DFT results

scandium indium yttrium nitride Sc2In2YN5 [R3m, No. 160] by PET-OMat-S (machine-learned potential) (remark: without LO-TO splitting) → highest optical phonon frequency at Γ 605 cm^-1
ordered KNa0.5Li0.5Se [Ibam, No. 72] by r²SCAN+rVV10 → electron effective mass along the b axis 0.28 m_e, electron effective mass along a 0.29 m_e, electron effective mass along the c axis 0.30 m_e
zinc pyroarsenate [C2/c, No. 15] by r2SCAN meta-GGA → modulus of rigidity (G) 37.5 GPa, Young's modulus 95.8 GPa, Poisson's ratio 0.28, ρ_calc 4.79 g/cc, B 55.3 GPa, universal elastic anisotropy (A_U) 1.5
germanium disulfide(001) surface [P4_2/nmc, No. 137], top layer S, then Ge, from the bulk band edges by HSE06 hybrid DFT → surface electron affinity 4.15 eV
magnesium zirconium rhodium germanide Mg2ZrRh4Ge [P4/mmm, No. 123] by MACE-MPA-0 (machine-learned potential) → V/N 15.3 A^3/atom
MgCu4Zn3 [P4/mmm] by r2SCAN meta-GGA → Cu 3d projected DOS at the Fermi level (states/eV per Cu atom) 0.065, Zn 3d projected DOS at the Fermi level (states/eV per Zn atom) 0.006
NdScO3 [Pnma], on the r2SCAN structure by G0W0@r²SCAN (remark: 4f levels left out) → computed smallest direct band-gap energy E_g,dir 6.89 eV [observed: NdScO3 (Pnma): band gap = 5.52 eV (film, ellipsometry)]
Cu2PdGeS4 [I-42m, No. 121] by r2SCAN meta-GGA → V/N 18.6 A^3/atom
intermetallic NbMo [Imma, No. 74] by r2SCAN meta-GGA → DOS at E_F 0.55 per eV per atom
Hf2GeSi [Amm2] by HSE06 hybrid DFT → computed E_gap 0.00 eV
LiZnCl3 [C2/m] by rVV10 → formation energy per atom -1.58 eV atom⁻¹
intermetallic Y4NiPd [C2/c, No. 15] by r2SCAN meta-GGA → bare Drude plasma energy 2.19 eV, lowest bare plasma energy over all polarisations 1.88 eV, lowest plasmon energy 11.76 eV, plasmonic figure of merit −ε′/ε″ at 633 nm 0.20, solar energy absorption of an opaque layer 43 %, daylight transmittance of a 10 nm film 35 %
intermetallic LaPd4Al8 [I4/mmm, No. 139] by r2SCAN meta-GGA → V/N 16.5 A^3/atom
ZrS2Cl2 [C2/m, No. 12] by r²SCAN+rVV10 → Zr 4d PDOS per atom integrated over occupied states 2.6, S 3p PDOS per atom integrated over occupied states 4.2, centre of gravity of the occupied S 3p states with respect to the top of the valence band -3.13 eV, Cl 3p PDOS per atom integrated over occupied states 5.4, centre of gravity of the occupied Cl 3p states with respect to the top of the valence band -3.23 eV
zinc-blende ZnS [F-43m], Ag on Zn's site next to interstitial H by HSE06 hybrid DFT (remark: shallow levels aren't counted) → highest stable charge state 1 e, minimum stable charge -2 e
intermetallic CaIn6Ga2 [C2/m, No. 12] by r2SCAN meta-GGA → In 5s PDOS per atom integrated over occupied states 1.3, occupied In 5s band center relative to the Fermi level -4.86 eV, In 5p PDOS per atom integrated over occupied states 1.8, occupied In 5p band center relative to the Fermi level -3.37 eV, Ga 4s PDOS per atom integrated over occupied states 1.3, occupied Ga 4s band center relative to the Fermi level -5.73 eV